{"compound": "orthorhombic CaFe₄Al₆Si₂", "space_group": "Immm, no. 71", "method": "DFT-r2SCAN", "D_calc [g cm⁻³]": 4.38, "ΔE vs. competing phases [meV per atom]": 16, "crystal binding energy relative to isolated atoms [eV/atom]": 4.27, "electronic density of states at the Fermi level N(E_F) [per eV per atom]": 0.48}
{"compound": "GeAs4Se8", "space_group": "F-43m", "method": "r²SCAN+rVV10", "specific heat at constant volume at 298 K [J g⁻¹ K⁻¹]": 0.310}
{"compound": "CrMoO4", "space_group": "C2/c", "method": "r²SCAN+U", "NN Mo–O separation [angstrom]": 1.77, "NN Cr–O separation [angstrom]": 2.00}
{"compound": "triclinic Mg₂CrWO₆", "space_group": "P1, no. 1", "method": "r²SCAN+U", "average Bader charge of Mg [e]": 1.76, "average Bader charge of Cr [e]": 1.89, "average Bader charge of W [e]": 2.88, "average Bader charge of O [e]": -1.38}
{"compound": "tetragonal CaNi₄SbP₂", "space_group": "P4/mmm, no. 123", "method": "DFT-r2SCAN", "remark": "metallic, and in good metals electrons carry most of the heat", "Pugh's ductility index (B/G)": 2.66, "longitudinal sound velocity v_L [km s⁻¹]": 5.34, "transverse speed of sound [km s⁻¹]": 2.68, "average sound speed v_avg [km s⁻¹]": 3.00, "θ_Debye [K]": 364, "theoretical minimum κ_L [W/m·K]": 0.99}
{"compound": "orthorhombic MnMoTeO₆", "space_group": "P2₁2₁2, no. 18", "method": "r²SCAN with spin–orbit coupling", "anisotropy energy E_ani [meV per magnetic atom]": 0.014}
{"compound": "hexagonal Na₂LiP", "space_group": "P6₃/mmc, no. 194", "method": "r²SCAN shifted to the HSE06 gap", "calculated absorption threshold measured from the band-gap energy [eV]": 0.07, "energy at which direct absorption first reaches 10 per micrometre [eV]": 2.67, "absorption coefficient at 589 nm from direct transitions [per μm]": 2.6, "theoretical maximum power conversion efficiency of a 0.5 μm thick solar cell from direct absorption [%]": 27.5}
{"compound": "Mn2IrIn", "space_group": "F-43m", "method": "DFT (LDA)", "net magnetization [μB per atom]": 0.27}
{"compound": "tetragonal HfTiO₄", "space_group": "I4̄m2, no. 119", "system": "V_Hf, growth conditions giving the lowest defect formation energy", "method": "r²SCAN with HSE06 band edges", "remark": "further charges may be stable; By its imaginary polar vibration the perfect crystal would distort at 0 K, and these numbers are for the undistorted form", "formation energy (E_F = E_g/2) [eV]": 3.96}
{"compound": "VRh2", "space_group": "Cmcm", "method": "DFT-PBEsol", "lowest ω_opt(Γ) (< 0 if imaginary) [cm-1]": 91.92}
{"compound": "rhombohedral AgAsSe₂", "space_group": "R3̄m, no. 166", "measured": "volume 22.54 Å³/atom (diffraction)", "method": "HSE06+D3", "volume per atom [Å³ per atom]": 20.3}
{"compound": "ZnSe2O5", "space_group": "Pbcn", "system": "S on O's site, site 4c at 0 0.43 0.25, in equilibrium with the phases into which the crystal would decompose", "method": "r²SCAN with HSE06 band edges", "remark": "further charges may be stable", "formation energy at the VBM for charge state +2 [eV]": 2.65, "formation energy at the VBM for charge state 0 [eV]": 3.87}